Computed values

Ru2TbP2 (100) surface [I4/mmm], 6.0-Å-thick slab by PBEsol+DMFT → electronic heat capacity coefficient γ 5.970 mJ/(mol K²)
CrZr8 [I4/mmm] by PBEsol+DMFT → electronic heat capacity coefficient γ 38.160 mJ/(mol K²)
TiCo [Pm-3m], -3.6% uniaxial strain along [111] by PBEsol+DMFT → electronic heat capacity coefficient γ 9.212 mJ/(mol K²)
La2NiLiGe4 [Amm2] by PBEsol+DMFT → electronic heat capacity coefficient γ 6.696 mJ/(mol K²)
NbZrHf2S8 [P3m1], at a pressure of 8 GPa by PBEsol+DMFT → electronic heat capacity coefficient γ 7.18 mJ/(mol K²)
CoMn [P4/mmm] by PBEsol+DMFT → electronic heat capacity coefficient γ 18.150 mJ/(mol K²)
Rh3W [P63/mmc] by PBEsol+DMFT → electronic heat capacity coefficient γ 7.932 mJ/(mol K²)
Ga6HfTi [P4/mmm], same cell size and shape as ScHfGa6 by PBEsol+DMFT → electronic heat capacity coefficient γ 13.016 mJ/(mol K²)
Co2TlSe2 [I4/mmm] by PBEsol+DMFT → electronic heat capacity coefficient γ 30.940 mJ/(mol K²)
Sn4Fe (101) surface [P4/mcc], 8.5-Å-thick slab by PBEsol+DMFT → electronic heat capacity coefficient γ 27.365 mJ/(mol K²)
Rh5VTi6 (010) surface [Cmmm], 6.4-Å-thick slab by PBEsol+DMFT → electronic heat capacity coefficient γ 43.28 mJ/(mol K²)
V2ZrS3Se3 [P3m1] by PBEsol+DMFT → electronic heat capacity coefficient γ 41.796 mJ/(mol K²)
FeIr2Rh [I-4m2], at 4 GPa by PBEsol+DMFT → electronic heat capacity coefficient γ 34.744 mJ/(mol K²)
Cd2Cu2SSe3 [Cmmm] by PBEsol+DMFT → electronic heat capacity coefficient γ 10.728 mJ/(mol K²)
LaMo2B2N [I4/mmm] by PBEsol+DMFT → electronic heat capacity coefficient γ 5.250 mJ/(mol K²)
Au2Ni [Cmmm], ordered, space group Cmmm by PBEsol+DMFT → electronic heat capacity coefficient γ 11.373 mJ/(mol K²)
TiFe2Sn [P4/mmm] by PBEsol+DMFT → electronic heat capacity coefficient γ 2.088 mJ/(mol K²)
RuCrNb2N2 [P4mm] by PBEsol+DMFT → electronic heat capacity coefficient γ 20.100 mJ/(mol K²)
AuHfTi [P-3m1] by PBEsol+DMFT → electronic heat capacity coefficient γ 9.207 mJ/(mol K²)
GaVSe2 [R-3m] by PBEsol+DMFT → electronic heat capacity coefficient γ 7.296 mJ/(mol K²)
Rh4Ga3Ge [P4/mmm] by PBEsol+DMFT → electronic heat capacity coefficient γ 7.528 mJ/(mol K²)
Pt5Ni [P-62m] by PBEsol+DMFT → electronic heat capacity coefficient γ 32.670 mJ/(mol K²)
h-Al2Ti, ε_biax = -2% in the (100) plane by PBEsol+DMFT → electronic heat capacity coefficient γ 3.504 mJ/(mol K²)
Ta6PdPt [Pm-3], +0.8% uniaxial strain along [111] by PBEsol+DMFT → electronic heat capacity coefficient γ 16.576 mJ/(mol K²)
RuO2 [P42/mnm], +1.5% uniaxial strain along [100] by PBEsol+DMFT → electronic heat capacity coefficient γ 13.965 mJ/(mol K²) [experimental value: RuO2 (P42/mnm): Sommerfeld coefficient = 5.13 mJ/(mol K²) (from 1.1 to 10 K, from the heat capacity, on a single crystal)]
SrFeCoSi2 [I-4m2] by PBEsol+DMFT → electronic heat capacity coefficient γ 9.130 mJ/(mol K²)
Ga2PdSr (11-20) surface [R-3m], 4.3-Å-thick slab by PBEsol+DMFT → electronic heat capacity coefficient γ 4.392 mJ/(mol K²)
NiAs-type titanium arsenide (TiAs), +4.5% shear deformation between [11-20] and [1-100] by PBEsol+DMFT → electronic heat capacity coefficient γ 5.230 mJ/(mol K²)
CuLuNO [P4/mmm] by PBEsol+DMFT → electronic heat capacity coefficient γ 4.052 mJ/(mol K²)
Ba2RhPdSn4 [Amm2] by PBEsol+DMFT → electronic heat capacity coefficient γ 9.312 mJ/(mol K²)
Pd3Se4 [C2/m] by PBEsol+DMFT → electronic heat capacity coefficient γ 7.371 mJ/(mol K²)
Ga2Rh3Y [P6/mmm] by PBEsol+DMFT → electronic heat capacity coefficient γ 7.458 mJ/(mol K²)